Q: What does DFT-HSE06 give for orthorhombic LaTmO3(010) surface in Pnma, #62 (terminated by a half-occupied layer of LaO, with O beneath, from the bulk band edges) (remark: 4f levels left out)?
A: The surface ionization energy is 4.74 eV.

Task: estimate the DFT-r2SCAN result for strontium sulfoapatite (Sr10(PO4)6S) (calculated at 300 K).
Answer: lattice thermal conductivity 1.0 W/(m K), isotopically pure lattice thermal conductivity 1.0 W/(m K), lattice thermal conductivity in 100 nm grains 0.93 W/(m K), lattice thermal diffusivity 0.50 mm²/s and isochoric heat capacity 2.02 MJ/(m³ K)

Task: estimate the DFT-HSE06 result for orthorhombic SrCaMn2O6(010) surface in Pmc2_1, #26 (terminated by 2 O, with O beneath, from the bulk band edges).
Answer: surface ionization energy 6.95 eV

Q: What does r2SCAN+rVV10 with HSE06 band edges give for the interface between Ag(001) and GeO2(0001) (quartz structure)?
A: The electron barrier is 0.195 eV.

Q: What does DFT-r2SCAN give for tetragonal YPt3P in I4mm, #107?
A: The absorption of a small sphere in water (400 to 700 nm) is 15 μm²/μm³ and the absorption of a small sphere in water (700 to 1350 nm) is 4.8 μm²/μm³.

Q: What does DFT-r2SCAN give for tetragonal CaNbIr in P4/nmm, #129?
A: The quadrupole coupling size (Nb) is 54.3 MHz and the highest NQR line (Nb) is 9.04 MHz.

Task: estimate the DFT-HSE06 result for monoclinic CsLiMgS2 in C2/m, #12.
Answer: formation energy -1.49 eV per atom

Q: What does DFT-r2SCAN give for tetragonal ZrAgAl2 in P4/mmm, #123?
A: The states at the Fermi level is 0.34 per eV per atom.

Task: estimate the DFT-r2SCAN result for tetragonal Ba4CaF10 in I4/m, #87.
Answer: shear modulus 26.3 GPa, Young's modulus 69.6 GPa, Poisson ratio 0.32, density 4.68 g/cm³, hydrostatic bulk modulus 64.8 GPa and universal anisotropy index 0.02

Q: What does r2SCAN shifted to the HSE06 gap give for AgPdIO6 in P-31c?
A: The refractive index at long wavelengths is 2.73, the electronic permittivity is 7.43, the refractive index at 589 nm is 4.04, the birefringence at long wavelengths is 0.241, the birefringence at 589 nm is 0.255 and the onset of direct absorption at 1 per μm is 2.12 eV.

Task: estimate the revPBE result for scheelite-type PbMoO4.
Answer: isotropic shear modulus 16.3 GPa, isotropic Young's modulus 44.6 GPa, isotropic Poisson's ratio 0.368, elastic constant C11 81.7 GPa, elastic constant C12 54.5 GPa and elastic constant C13 41.9 GPa
Experiment gives it a shear modulus of 25 GPa (wulfenite, single crystal, 298 K, isotropic average), a Young's modulus of 66 GPa, a Poisson's ratio of 0.35, a C11 of 108 GPa (single crystal, 293 K), a C12 of 68 GPa (ultrasound velocities) and a C13 of 52.8 GPa (experiment of Coquin 1971).

Q: What does r2SCAN+SOC give for tetragonal CoNi2InN in P4/mmm, #123?
A: The orbital moments (spins along c, Co) is 0.056 μB, the orbital moments (spins along c, Ni) is -0.006 μB, the orbital moments (spins along c, N) is 0.001 μB, the orbital moments (spins along a, Ni) is -0.001 μB and the orbital moments (spins along a, N) is 0.004 μB.

Q: What does DFT-r2SCAN give for orthorhombic Cu2SbAs in Amm2, #38?
A: The resistivity times mean free path along worst axis is 40.5 ×10⁻¹⁶ Ω m².

Q: What does DFT-PBEsol give for Ca5Ir2ICl in I4/mcm?
A: The bulk modulus is 40 GPa.

Q: What does DFT-r2SCAN give for rhombohedral CaY2Mg9 in R-3m, #166?
A: The nearest neighbours (Mg–Mg) is 2.99 Å, the nearest neighbours (Y–Mg) is 3.47 Å and the nearest neighbours (Ca–Mg) is 3.51 Å.

Task: estimate the r2SCAN+rVV10 result for Fm-3m Pd(110) on Cmcm HfTe5(010).
Answer: work of separation 1.92 J/m², shortest distance across 2.55 Å and contact potential 0.33 eV

Task: estimate the r2SCAN+rVV10 result for triclinic C10H14MnO9 in P-1, #2.
Answer: bulk over shear modulus 2.03, longitudinal sound speed 4.78 km/s, transverse sound speed 2.61 km/s, mean sound speed 2.91 km/s, Debye temperature 423 K and minimum lattice thermal conductivity 1.3 W/(m K)

Q: What does DFT-r2SCAN give for tetragonal NiAu2Zn in P4/mmm, #123?
A: The lattice constant a is 3.962 Å, the lattice constant c is 3.745 Å, the density is 14.63 g/cm³, the mean distance to the nearest neighbour is 2.726 Å and the mean distance from Au to its 12 nearest neighbours is 2.751 Å.

Q: What does DFT-r2SCAN give for tetragonal La2ScIr3Ge4 in P-4m2, #115?
A: The plasma frequency is 4.11 eV, the rms Fermi velocity is 4.78 ×10⁵ m/s, the resistivity times mean free path is 14.8 ×10⁻¹⁶ Ω m², the lowest plasma frequency is 2.32 eV, the highest plasma frequency is 4.75 eV and the resistivity times mean free path along best axis is 11.4 ×10⁻¹⁶ Ω m².

Task: estimate the r2SCAN+rVV10 with HSE06 band edges result for the Al(As) defect in triclinic K3AlAs2 in P-1, #2 (2i, frac. coords. 0.3 0.66 0.81, growth conditions minimizing the defect's E_form).
Answer: formation energy with Fermi level at valence band top (charge +1) 1.28 eV, formation energy with Fermi level at valence band top (charge 0) 1.41 eV, formation energy with Fermi level at valence band top (charge -1) 2.15 eV and formation energy with Fermi level at valence band top (charge -2) 3.79 eV

Task: estimate the phonons alone in r2SCAN, at 300 K result for FeB-type ZrGe.
Answer: mean free path of electrons at 300 K in r2SCAN, with any correction for spin-orbit coupling 17.6 nm and phonon-limited resistivity at 300 K in r2SCAN, with any correction for spin-orbit coupling 26.78 μΩ cm

Q: What does r2SCAN+rVV10 give for the 237Np Mössbauer spectrum of monoclinic CuNpBr6 in C2, #5?
A: The isomer shift against NpAl2 (Np) is -4 mm/s.

Task: estimate the DFT-HSE06 result for rhombohedral MgLaPd2(10-10) surface in R-3m, #166 (7.8 Å thick layer).
Answer: work function 3.01 eV

Task: estimate the r2SCAN+rVV10 result for orthorhombic Sr6Au2Ga in Fmmm, #69.
Answer: wavelength (dip in reflectance) 690 nm and reflectance (dip in reflectance) 61 %